Computed values

We ran r²SCAN+U on NiMoO(PO4)2 (space group Pnma) and found that its site moments (Ni) is 1.70 μB and its site moments (Mo) is 0.04 μB.
We ran r²SCAN+U on quadruple perovskite EuCu3Mn4O12 and found that its site moments (Eu) is -6.14 μB, its site moments (Cu) is -0.67 μB, its site moments (Mn) is 2.83 μB and its site moments (O) is -0.08 μB.
When AgV2Br8 (space group C2/m) is calculated with r²SCAN+U+rVV10, the site moments (Ag) is -0.05 μB and the site moments (V) is 1.54 μB.
When Hf3Co7Ni2 (space group R-3m) is calculated with r2SCAN meta-GGA, the site moments (Ni) is 0.19 μB.
We ran r²SCAN+U on CuMn3Fe8O16 (space group R3m) and found that its site moments (Cu) is -0.52 μB.
We ran r2SCAN meta-GGA on CuNi3Sn2S8 (space group Imm2) and found that its site moments (Cu) is -0.07 μB.
We ran r²SCAN+rVV10 on Rb2U2Se5 (space group Cmce) and found that its site moments (U) is 2.01 μB.
We ran r²SCAN+rVV10 on MnTiTe4 (space group P2/m) and found that its site moments (Mn) is 3.66 μB and its site moments (Ti) is 0.14 μB.
When SrAg3Pd4O12 (space group Im-3) is calculated with r2SCAN meta-GGA, the site moments (Pd) is 0.08 μB.
When LaSc6Zr2 (space group P-6m2) is calculated with r2SCAN meta-GGA, the site moments (La) is 0.08 μB.
We ran r2SCAN meta-GGA on Li4Y3MnSe8 (space group R-3m) and found that its site moments (Mn) is 4.12 μB.
When MnIn4SnS8 (space group R3m) is calculated with r2SCAN meta-GGA, the site moments (Mn) is 4.28 μB.
We ran r2SCAN meta-GGA on Mn2MoAl (space group P4/mmm) and found that its site moments (Mn) is 3.34 μB, its site moments (Mo) is -0.99 μB and its site moments (Al) is -0.12 μB.
We ran r2SCAN meta-GGA on CoNi5Zn4 (space group P4/mmm) and found that its site moments (Co) is 2.11 μB.
When AgMnTe2 (space group R-3m) is calculated with r2SCAN meta-GGA, the site moments (Mn) is 4.22 μB and the site moments (Te) is -0.14 μB.
We ran r²SCAN+rVV10 on KLiPuCl5 (space group C2/c) and found that its site moments (Pu) is 4.71 μB.
We ran r2SCAN meta-GGA on VNi2Pt8 (space group C2/m) and found that its site moments (V) is -1.30 μB and its site moments (Ni) is 0.96 μB.
When HfFeCo2 (space group R-3m) is calculated with r2SCAN meta-GGA, the site moments (Co) is 1.51 μB.
When cryolite-type Na3MnF6 is calculated with r²SCAN+U, the site moments (Mn) is 3.29 μB.
When Ni5Rh5Ir2 (space group C2/m) is calculated with r2SCAN meta-GGA, the site moments (Ir) is 0.38 μB.
We ran r²SCAN+U on Ag2PbNpCl8 (space group P-1) and found that its site moments (Np) is 2.88 μB.
We ran r2SCAN meta-GGA on LiCe2HO3 (space group Immm) and found that its site moments (Ce) is 0.91 μB.
When GdRhTe (space group F-43m) is calculated with r2SCAN meta-GGA, the site moments (Gd) is 7.05 μB, the site moments (Rh) is -0.15 μB and the site moments (Te) is -0.06 μB.
We ran r²SCAN+U on K3UCl7 (space group Cm) and found that its site moments (U) is 1.88 μB.
When CeNiScSe3 (space group Cmcm) is calculated with r2SCAN meta-GGA, the site moments (Ce) is 1.04 μB and the site moments (Ni) is -0.08 μB.
We ran r2SCAN meta-GGA on Y2Ag2US6 (space group C2/m) and found that its site moments (U) is 1.91 μB.
When Hf2CrB6 (space group P6/mmm) is calculated with r2SCAN meta-GGA, the site moments (Cr) is 2.33 μB.
When Na2LiVF6 (space group P21/c) is calculated with r²SCAN+U, the site moments (V) is 1.53 μB.
We ran r2SCAN meta-GGA on Pu3PN3 (space group R-3) and found that its site moments (Pu) is 3.68 μB, its site moments (P) is -0.26 μB and its site moments (N) is -0.27 μB.
We ran r2SCAN meta-GGA on Gd3Ni6Al2 (space group Im-3m) and found that its site moments (Gd) is 7.10 μB.
When CoPd3 (space group I4/mmm) is calculated with r2SCAN meta-GGA, the site moments (Co) is 2.36 μB. As measured, CoPd3 (alloy, Fm-3m) has an ordered moment of 2 μB (for Co, neutron diffuse scattering).
We ran r²SCAN+rVV10 on K2NpBr6 (space group P-31m) and found that its site moments (Np) is 2.97 μB.